Calculated properties

DFT-r2SCAN gives a neutral S vacancy in 6H-ZnS (P63mc) (site 2a at 0 0 0.13, S-rich) a unrelaxed formation energy of 4.60 eV and a change of net moment of 0.0 μB.

r²SCAN+U gives NaBaVF₆ (P312) a gap slope with pressure of -8.0 meV/GPa, a calculated gap slope with log volume of 0.41 eV, a calculated least direct gap slope with log volume of 0.43 eV, a log moment slope with log volume of 0.02 and a hydrostatic bulk modulus of 51.7 GPa.

r²SCAN with HSE06 band edges gives a vanadium self-interstitial in Zn₂VN₃ (Cmc2₁) (in equilibrium with the phases into which the crystal would decompose) (remark: further charges may be stable) a formation energy with Fermi level in mid gap of 2.53 eV.

DFT-r2SCAN gives RbPtO2 (Cmcm) a distance to the next valence band of its spin of 0.02 eV.

DFT-HSE06 predicts that an In-on-P antisite defect in Ca₃InP₃ (Pnma) (site 4c at 0.05 0.25 0.37) (remark: further charges may be stable) has a transition level above valence band (-1/-2) of 1.46 eV and a transition level below conduction band (-1/-2) of 0.21 eV.

r²SCAN+rVV10 predicts that Rb3Tl3CaCl8 (R-3m) has a nearest neighbours (Ca–Cl) of 2.75 Å, a nearest neighbours (Tl–Cl) of 3.18 Å and a nearest neighbours (Rb–Cl) of 3.22 Å.

DFT-r2SCAN gives LaTaON₂ (P2₁/c) a density of 9.16 g/cm³.

DFT-HSE06 predicts that Mg6CrVO8 (P4/mmm) has a calculated band gap of 1.2 eV.

DFT-r2SCAN predicts that Y3Cu4Ge4 (Immm) has a resistivity times mean free path along worst axis of 46.4 ×10⁻¹⁶ Ω m².

r²SCAN+U+rVV10 gives CaMn₅Cl₁₂ (C2/m) an elastic constant (C11) of 64.3 GPa, an elastic constant (C12) of 20.9 GPa, an elastic constant (C13) of 10.0 GPa, an elastic constant (C22) of 64.4 GPa, an elastic constant (C23) of 10.0 GPa and an elastic constant (C33) of 24.0 GPa.

DFT-r2SCAN gives LaNiPtSb₂ (P4/nmm) an energy of formation of -0.9 eV/atom.

r²SCAN+DMFT at 600 K predicts that Sr8Mo8O23 (I4/mmm) (double counting: following, bands: r2scan, kelvin: 600) has a magnetic ions' share of the states at the poorer edge of the gap by DMFT, taken as 0 if there is no gap or a wide band sets it of 0.00 %.

DFT-r2SCAN gives Ta₂MnB₂ (Immm) an electrons per atom (filled shells, Ta 5d) of 4.0, a band centre from the Fermi level (filled shells, Ta 5d) of -3.00 eV, an electrons per atom (filled shells, Mn 3d) of 5.7, a band centre from the Fermi level (filled shells, Mn 3d) of -2.48 eV, an electrons per atom (filled shells, B 2p) of 2.6 and a band centre from the Fermi level (filled shells, B 2p) of -4.10 eV.

DFT-HSE06 predicts that Na₆TlCl₈ (Fm-3m) has a calculated least direct gap of 1.02 eV and a calculated band gap with spin-orbit coupling of 0.70 eV.

DFT-r2SCAN gives Ba₃₅GdGe₁₆O₄ (P4/m) a density of 5.11 g/cm³, an energy above competing phases of 45 meV/atom and a cohesive energy of 3.58 eV/atom.

r²SCAN+U predicts that perovskite CaCrO₃ has a largest atomic moment of 1.63 μB, a magnetisation of 0.00 T and a lead of parallel spins over the best other order of -16 meV per magnetic atom. Experimentally, it has an ordered moment of 1.2 μB (perovskite, for Cr, quoted experimental value).

r²SCAN + spin-orbit coupling predicts that holes in Nb2NiSe2S4 (C2/m) (remark: The undoped crystal's own electrons and holes change the coefficient by 10 μV/K or more up to 10²¹ per cm³ at 300 K, up to 10²¹ at 600 K and up to 10²¹ at 900 K, and the second set's often at heavier doping and lower temperature too. Those values, of which some even have their sign reversed, hang on the overlap, and on giving electrons and holes the same relaxation time. r2SCAN can close a real gap. HSE06 gives these bands no gap) has a Seebeck coefficient at 900 K (doping 1e+18 per cm³) of -17 μV/K, a Seebeck coefficient at 900 K (doping 1e+19 per cm³) of -17 μV/K, a Seebeck coefficient at 900 K (doping 1e+20 per cm³) of -18 μV/K and a Seebeck coefficient at 900 K (doping 1e+21 per cm³) of -25 μV/K.

DFT-HSE06 gives RbPuH₂Cl₈ (P-1) a calculated least direct gap of 2.21 eV.

DFT-HSE06 predicts that MgAl2SiAs4 (I-4) has an energy of formation of -0.5 eV/atom.

DFT-r2SCAN gives TlSc(SeO4)2 (C2/m) an energy above hull of 0.0 meV/atom, a cohesive energy of 4.28 eV/atom, a density of 4.43 g/cm³ and a formation energy with spin-orbit coupling of -1.436 eV/atom.

DFT-r2SCAN predicts that Gd2GeO5 (C2/c) has a largest spin moment within a sphere of 6.85 μB and a best other order less best altermagnet of -0.9 meV per magnetic atom.

r²SCAN with HSE06 band edges predicts that Mg on AlGaN2(0001) (remark: this method failed its lab check) has an electron barrier of 0.52 eV and a hole barrier of 3.67 eV.

r²SCAN+rVV10 gives In₃SnBi₂ (C2/c) a width of hyperbolic range of 0.00 eV and a mean interband ε2 from 800 to 2500 nm of 82.

DFT-r2SCAN gives SiO2 (C222) a static permittivity of 3. In the lab, SiO2 (phase not stated) shows a static permittivity of 3.9.